crystal, symmetry, functional, remark, result, expt.
hexagonal NbZnF6, "P63/mmc, no. 194", r²SCAN, -, highest magnetic moment on any atom 0.49 μB; saturation magnetic polarisation Js 0.00 T; energy of the lowest non-ferromagnetic order relative to the ferromagnetic state -3 meV per magnetic atom, -
tetragonal Au2FeZr5, "P4mm, no. 99", r²SCAN, the magnetic order is undecided, highest magnetic moment on any atom 1.85 μB; saturation magnetic polarisation Js 0.05 T; magnitude of the spin polarization at the Fermi level 11 %; energy of the lowest non-ferromagnetic order relative to the ferromagnetic state 1 meV per magnetic atom, -
VCo3Ni4, I4/mmm, r²SCAN, -, highest magnetic moment on any atom 2.15 μB; saturation magnetic polarisation Js 0.74 T; magnitude of the spin polarization at the Fermi level 78 %, -
orthorhombic RhMnB2, "Amm2, no. 38", r²SCAN, -, highest magnetic moment on any atom 2.98 μB; saturation magnetic polarisation Js 0.95 T; magnitude of the spin polarization at the Fermi level 7 %; energy of the lowest non-ferromagnetic order relative to the ferromagnetic state 91 meV per magnetic atom, -
tetragonal Ti2MnN3, "I4/mmm, no. 139", r²SCAN, -, highest magnetic moment on any atom 3.48 μB; saturation magnetic polarisation Js 0.00 T; magnitude of the spin polarization at the Fermi level 0.00 %; energy of the lowest non-ferromagnetic order relative to the ferromagnetic state -85 meV per magnetic atom, -
orthorhombic CrIn20Au3Se32, "Fmm2, no. 42", r2SCAN+rVV10, the magnetic order is undecided, highest magnetic moment on any atom 3.76 μB; saturation magnetic polarisation Js 0.00 T; magnitude of the spin polarization at the Fermi level 0.00 %; energy of the lowest non-ferromagnetic order relative to the ferromagnetic state -3 meV per magnetic atom, -
tetragonal TiNiBaO4, "I4/mmm, no. 139", r2SCAN+U, -, highest magnetic moment on any atom 1.64 μB; saturation magnetic polarisation Js 0.00 T; energy of the lowest non-ferromagnetic order relative to the ferromagnetic state -99 meV per magnetic atom, -
trigonal GeC, "P-3, no. 147", r2SCAN+rVV10, the magnetic order is undecided, highest magnetic moment on any atom 0.22 μB; saturation magnetic polarisation Js 0.02 T; magnitude of the spin polarization at the Fermi level 1 %, -
hexagonal InPtRb3, "P-6m2, no. 187", r²SCAN, -, highest magnetic moment on any atom 0.02 μB; saturation magnetic polarisation Js 0.01 T; magnitude of the spin polarization at the Fermi level 4 %, -
orthorhombic Sc5Ge2Se2, "Cmce, no. 64", r²SCAN, -, highest magnetic moment on any atom 0.34 μB; saturation magnetic polarisation Js 0.16 T; magnitude of the spin polarization at the Fermi level 24 %; energy of the lowest non-ferromagnetic order relative to the ferromagnetic state 6 meV per magnetic atom, -
Y2TaTe5, P-1, r2SCAN+rVV10, the magnetic order is undecided, highest magnetic moment on any atom 0.39 μB; saturation magnetic polarisation Js 0.01 T; magnitude of the spin polarization at the Fermi level 10 %, -
Y2Fe3Ru, R-3m, r²SCAN, -, highest magnetic moment on any atom 2.81 μB; saturation magnetic polarisation Js 0.79 T; magnitude of the spin polarization at the Fermi level 25 %; energy of the lowest non-ferromagnetic order relative to the ferromagnetic state 11 meV per magnetic atom, -
trigonal Ru4CoMn3, "P-3m1, no. 164", r²SCAN, -, highest magnetic moment on any atom 3.43 μB; saturation magnetic polarisation Js 0.00 T; magnitude of the spin polarization at the Fermi level 0.00 %; energy of the lowest non-ferromagnetic order relative to the ferromagnetic state -188 meV per magnetic atom, -
monoclinic Sc2Co2Se5, "Cm, no. 8", r2SCAN+rVV10, -, highest magnetic moment on any atom 2.26 μB; saturation magnetic polarisation Js 0.00 T, -
hexagonal NbSn2Te6, "P63/mmc, no. 194", r2SCAN+rVV10, the magnetic order is undecided, highest magnetic moment on any atom 0.72 μB; saturation magnetic polarisation Js 0.04 T; magnitude of the spin polarization at the Fermi level 15 %; energy of the lowest non-ferromagnetic order relative to the ferromagnetic state 1 meV per magnetic atom, -
tau-MnAl, P4/mmm, r²SCAN, -, highest magnetic moment on any atom 3.19 μB; saturation magnetic polarisation Js 0.00 T; magnitude of the spin polarization at the Fermi level 0.00 %; energy of the lowest non-ferromagnetic order relative to the ferromagnetic state -52 meV per magnetic atom, "MnAl (phase not stated): saturation magnetisation = 0.704 T; MnAl (τ, P4/mmm): ordered moment = 1.94 μB (for Mn)"
triclinic Ga3MnO6, "P-1, no. 2", r2SCAN+U, -, highest magnetic moment on any atom 3.28 μB; saturation magnetic polarisation Js 0.00 T; energy of the lowest non-ferromagnetic order relative to the ferromagnetic state -16 meV per magnetic atom, -
orthorhombic ordered NiGa0.5Al1.5O4, "C2221, no. 20", r²SCAN, -, highest magnetic moment on any atom 1.63 μB; saturation magnetic polarisation Js 0.00 T; energy of the lowest non-ferromagnetic order relative to the ferromagnetic state -5 meV per magnetic atom, -
monoclinic MoFeO4, "P2/c, no. 13", r2SCAN+U, -, highest magnetic moment on any atom 3.40 μB; saturation magnetic polarisation Js 0.00 T; energy of the lowest non-ferromagnetic order relative to the ferromagnetic state -9.2 meV per magnetic atom, -
orthorhombic Fe2Ba2O5, "Ama2, no. 40", r²SCAN, -, highest magnetic moment on any atom 3.54 μB; saturation magnetic polarisation Js 0.00 T; energy of the lowest non-ferromagnetic order relative to the ferromagnetic state -297.2 meV per magnetic atom, "BaFeO2.5 (monoclinic vacancy-ordered perovskite, P21/c): ordered moment = 3.8 μB (for Fe, 300 K, neutron powder diffraction)"
cubic MnN, "F-43m, no. 216", r²SCAN, -, highest magnetic moment on any atom 2.84 μB; saturation magnetic polarisation Js 0.00 T; magnitude of the spin polarization at the Fermi level 0.00 %; energy of the lowest non-ferromagnetic order relative to the ferromagnetic state -151 meV per magnetic atom, "MnN (θ, tetragonally distorted rocksalt, I4/mmm): ordered moment = 3.3 μB (for Mn, 298 K, neutron powder diffraction)"
rhombohedral HfNiO3, "R3c, no. 161", GGA-PBEsol, -, highest magnetic moment on any atom 1.39 μB; saturation magnetic polarisation Js 0.00 T; energy of the lowest non-ferromagnetic order relative to the ferromagnetic state -65 meV per magnetic atom, -
LiIn2S4, Fd-3m, r2SCAN+rVV10, -, highest magnetic moment on any atom 0.18 μB; saturation magnetic polarisation Js 0.08 T; magnitude of the spin polarization at the Fermi level 71 %; energy of the lowest non-ferromagnetic order relative to the ferromagnetic state 5 meV per magnetic atom, -
tetragonal VNiF4, "P-421m, no. 113", r2SCAN+U, -, highest magnetic moment on any atom 2.26 μB; saturation magnetic polarisation Js 0.00 T; energy of the lowest non-ferromagnetic order relative to the ferromagnetic state -21 meV per magnetic atom, -
rhombohedral Co7Mn2Er3, "R-3m, no. 166", r²SCAN, 4f moments left out, highest magnetic moment on any atom 3.35 μB; saturation magnetic polarisation Js 1.02 T; magnitude of the spin polarization at the Fermi level 56 %; energy of the lowest non-ferromagnetic order relative to the ferromagnetic state 63 meV per magnetic atom, -
Mn2Fe3Al, Cmmm, r²SCAN, -, highest magnetic moment on any atom 3.22 μB; saturation magnetic polarisation Js 0.00 T; magnitude of the spin polarization at the Fermi level 0.00 %; energy of the lowest non-ferromagnetic order relative to the ferromagnetic state -65 meV per magnetic atom, -
orthorhombic IrFe2, "Cmcm, no. 63", r²SCAN, -, highest magnetic moment on any atom 3.21 μB; saturation magnetic polarisation Js 2.09 T; magnitude of the spin polarization at the Fermi level 31 %; energy of the lowest non-ferromagnetic order relative to the ferromagnetic state 76 meV per magnetic atom, -
Ru2FeSi, Fm-3m, r²SCAN, -, highest magnetic moment on any atom 3.21 μB; saturation magnetic polarisation Js 0.94 T; magnitude of the spin polarization at the Fermi level 80 %; energy of the lowest non-ferromagnetic order relative to the ferromagnetic state 107 meV per magnetic atom, "ordered moment = 3.7 μB (Heusler, L21/B2, for Fe, 4.2 K)"
triclinic Ru6Bi4O19, "P1, no. 1", r²SCAN, -, highest magnetic moment on any atom 0.92 μB; saturation magnetic polarisation Js 0.00 T, -
trigonal Ni5MgSc, "P3m1, no. 156", r²SCAN, the magnetic order is undecided, highest magnetic moment on any atom 0.72 μB; saturation magnetic polarisation Js 0.10 T; magnitude of the spin polarization at the Fermi level 20 %; energy of the lowest non-ferromagnetic order relative to the ferromagnetic state 0.0 meV per magnetic atom, -
trigonal Cr2MnO8, "P-3, no. 147", r2SCAN+U+rVV10, the magnetic order is undecided, highest magnetic moment on any atom 2.52 μB; saturation magnetic polarisation Js 0.25 T; energy of the lowest non-ferromagnetic order relative to the ferromagnetic state 0.0 meV per magnetic atom, -
alpha-VSr2O4, "I4/mmm, no. 139", HSE06, -, highest magnetic moment on any atom 0.76 μB; saturation magnetic polarisation Js 0.00 T, -